DFT results

| Crystal | Symmetry | Case | Theory | Remark | Result | observed |
|---|---|---|---|---|---|---|
| VI2·2H2O | P-1 | - | r²SCAN+U+rVV10 | - | magnitude of the O quadrupole coupling constant 9.47 MHz; highest-frequency O NQR line 2.65 MHz; principal component of the electric field gradient at the iodine site -13.5 ×10²¹ V/m²; I quadrupolar asymmetry parameter η_Q 0.30; magnitude of the I quadrupole coupling constant 225 MHz; highest-frequency I NQR line 66.2 MHz | - |
| triclinic C18H14Cl2PdS2 | P-1, triclinic | - | r²SCAN+rVV10 | - | E_above_hull 158 meV per atom; cohesive energy E_c 5.03 eV per atom; mass density 1.83 g/cm³ | - |
| YVGe | P4/nmm | - | DFT-r2SCAN | - | mean atomic volume 19.4 A^3/atom | - |
| La2ZnTi3O10 | I-4m2 | - | DFT-r2SCAN | - | E_above_hull 45 meV per atom; cohesive energy E_c 6.53 eV per atom; mass density 5.46 g/cm³ | - |
| rhombohedral GaSbO3 | R-3, rhombohedral | at 600 K | r²SCAN+rVV10 | - | frequency below which phonons contribute 50% of κ_L in 100 nm grains 64 cm^-1; frequency below which phonons contribute 90% of κ_L in 100 nm grains 202 cm^-1 | - |
| In0.8125Ga0.1875P/In0.75Ga0.25P0.625Sb0.375 on InP(110) | - | - | HSE06+SOC | - | conduction band lineup (In0.75Ga0.25P0.625Sb0.375 measured from In0.8125Ga0.1875P) 0.124 eV; valence band lineup (In0.8125Ga0.1875P measured from In0.75Ga0.25P0.625Sb0.375) -0.700 eV; calculated bandgap of In0.8125Ga0.1875P 1.31 eV; calculated bandgap of In0.75Ga0.25P0.625Sb0.375 0.734 eV | - |
| MgTi2Ni3 | P4/mmm | - | DFT-r2SCAN | - | average partial charge on magnesium by Bader partitioning 1.54 e; average partial charge on titanium by Bader partitioning 1.36 e; average partial charge on nickel by Bader partitioning -1.42 e | - |
| Hf2ZrNiPd3As4 | Pm | - | r²SCAN+SOC | The undoped crystal's own electrons and holes change the coefficient by 10 μV/K or more up to 10²⁰ per cm³ at 300 K, up to 10²¹ at 600 K and up to 10²¹ at 900 K, and the second set's often at heavier doping and lower temperature too. Those values, of which some even have their sign reversed, hang on the overlap, and on giving electrons and holes the same relaxation time. r2SCAN can close a real gap. HSE06 gives these bands no gap | σ/τ (undoped, 300 K) 16 ×10¹⁸ per Ω m s; σ/τ (undoped, 600 K) 19 ×10¹⁸ per Ω m s; σ/τ (undoped, 900 K) 22 ×10¹⁸ per Ω m s | - |
| Heusler LiAg2In | - | electrons in the conduction band | r²SCAN+SOC | The undoped crystal's own electrons and holes change the coefficient by 10 μV/K or more up to 10²¹ per cm³ at 300 K, up to 10²¹ at 600 K and up to 10²¹ at 900 K, and the second set's often at heavier doping and lower temperature too. Those values, of which some even have their sign reversed, hang on the overlap, and on giving electrons and holes the same relaxation time. r2SCAN can close a real gap | Seebeck coefficient S at T = 900 K and doping concentration 1e+18 cm⁻³ 1 uV/K; Seebeck coefficient S at T = 900 K and doping concentration 1e+19 cm⁻³ 1 uV/K; Seebeck coefficient S at T = 900 K and doping concentration 1e+20 cm⁻³ 1 uV/K; Seebeck coefficient S at T = 900 K and doping concentration 1e+21 cm⁻³ 1 uV/K | - |
| monoclinic BaSn3S4 | Pm, monoclinic | - | DFT-HSE06 | - | calculated smallest direct band-gap energy E_g,dir 1.27 eV | - |
| Ca5YAg6 | Cmmm | - | DFT-r2SCAN | - | real part of the dielectric function at 633 nm -5.6; imaginary permittivity ε″ at 633 nm 10 | - |
| P63/mmc Zr(0001) on F-43m GaSb(111)A | - | - | r²SCAN+rVV10 with HSE06 band edges | this method failed a lab check: a barrier's change between two metals on one substrate | n-type SBH 0.46 eV; p-type SBH 0.16 eV | - |
| AuCd2AlTe4 | I-42m | - | MACE-MPA-0+D3(BJ) (machine-learned potential) | - | formation energy -0.27 eV per atom | - |
| gold (100) [Fm-3m] on top of tin sesquisulfide (001) [Pnma] | - | - | r²SCAN+rVV10 | this method failed a lab check: work of separation | interface separation energy 0.732 J m⁻² | - |
| Ca2BiF | P21/c | - | r²SCAN+rVV10 and r²SCAN | - | Frohlich constant for electrons 1.27; electron-polaron binding energy E_b 31 meV; polaron-renormalized electron effective mass 0.57 m₀; mean longitudinal optical phonon energy 23 meV | - |
| orthorhombic LaPtGe2 | Cmcm, orthorhombic | - | DFT-r2SCAN | - | ρλ along the worst axis 36.9 ×10⁻¹⁶ Ω m² | - |
| Bi3SbSe3Te3 | Cm | neutral F interstitial, 30-atom cell | rVV10 | doubtful | net magnetic moment of the simulation cell (spin only) 0.433 μB; maximum local spin moment 0.056 μB | - |
| PtNiGe2 | P21/m | Au substituting for Pt, 25% Au | DFT-r2SCAN | - | density of states N(E) averaged over approximately E_F ± 0.4 eV 0.350 states/eV per atom | - |
| hexagonal GeSiC2 | P-6m2, hexagonal | -1% uniaxial strain along [11-20] | GFN1-xTB (tight binding) | - | mean atomic volume 18.1 A^3/atom | - |
| strontium zirconate/BiYO3 heterojunction, coherently strained to (001)-oriented BiYO3 | - | - | a dielectric-dependent hybrid+SOC | this method failed a lab check: barrier for electrons | conduction band lineup (BiYO3 measured from SrZrO3) -0.873 eV | - |
| C14H14BrNO | P-1 | - | r²SCAN+rVV10 | - | effective electron mass at 15° to the a direction 4.9 m₀; electron effective mass m_e* at 11° to [01−1] 7.2 m₀ | - |
| rhombohedral InGa4AsSb4 | R3m, rhombohedral | - | SCAN | doubtful: it includes the strain energy of another functional's geometry | formation energy -0.16 eV per atom | - |
| AlVO2(BO3) | P-1 | - | r²SCAN+U | the magnetic order is undecided | largest atomic magnetic moment 0.78 μB; saturation magnetisation μ_0M_s 0.00 T; energy of the lowest non-ferromagnetic order relative to the ferromagnetic state 0.0 meV per magnetic atom | - |
| tetragonal RbSnBr2Cl | I4/mcm, tetragonal | - | r²SCAN+rVV10 shifted to the HSE06 gap | - | ordinary refractive index at 589 nm 2.54; index of refraction along c at a wavelength of 589 nm 2.40 | - |
| Fdd2 Y3Ge5(011) on P-421m BaTe3(001) | - | - | r²SCAN+rVV10 | this method failed a lab check: work of separation | interface separation energy 1.06 J m⁻² | - |
| monoclinic Ba3Sr3Te2Se4 | C2, monoclinic | - | DFT-PBEsol | without LO-TO splitting | highest phonon wavenumber at q = 0 (without LO–TO splitting) 145 cm^-1 | - |
| cubic MgPo | F-43m, cubic | - | HSE06+D3 | - | calculated smallest direct band-gap energy E_g,dir 2.03 eV; calculated band gap including spin-orbit coupling 1.22 eV; mass density 5.56 g/cm³; decomposition energy (negative if stable) 81 meV per atom | MgPo (NiAs type, P63/mmc): density 6.7 g/cm³ (calculated from lattice parameters) |
| monoclinic Sr2V3O9 | Cc, monoclinic | - | r²SCAN+U | - | electron DOS mass m_de 6.2 m₀; 300 K effective density of conduction-band states N_C 3.9e+20 cm^-3; energy offset of the next same-spin conduction band 0.06 eV; effective hole mass for density of states calculations 17 m₀; effective valence band density of states (300 K) 1.7e+21 cm^-3; energy separation to the next valence band of the same spin 0.00 eV | - |
| ScAlO3 perovskite | - | - | revPBE+D3 | - | a-axis length 5.229 Å; b 7.221 Å; cell length c 4.929 Å | a = 5.231, b = 7.2, c = 4.936 Å (293 K, diffraction, on the paper's own axes) |
| trigonal Hf2TiGeC4 | P3m1, trigonal | - | B3LYP | - | calculated minimum direct band gap 2.451 eV | - |
| orthorhombic CaPtAu | Imma, orthorhombic | - | DFT-r2SCAN | - | elastic stiffness constant C11 177 GPa; elastic stiffness constant C12 72.9 GPa; elastic stiffness constant C13 106 GPa; elastic stiffness constant C22 197 GPa; elastic stiffness constant C23 92.9 GPa; elastic stiffness constant C33 169 GPa | - |
| rhombohedral Ba7Ir(BO3)6 | R-3, rhombohedral | - | DFT-r2SCAN | - | saturation magnetisation μ_0M_s 0.025 T | - |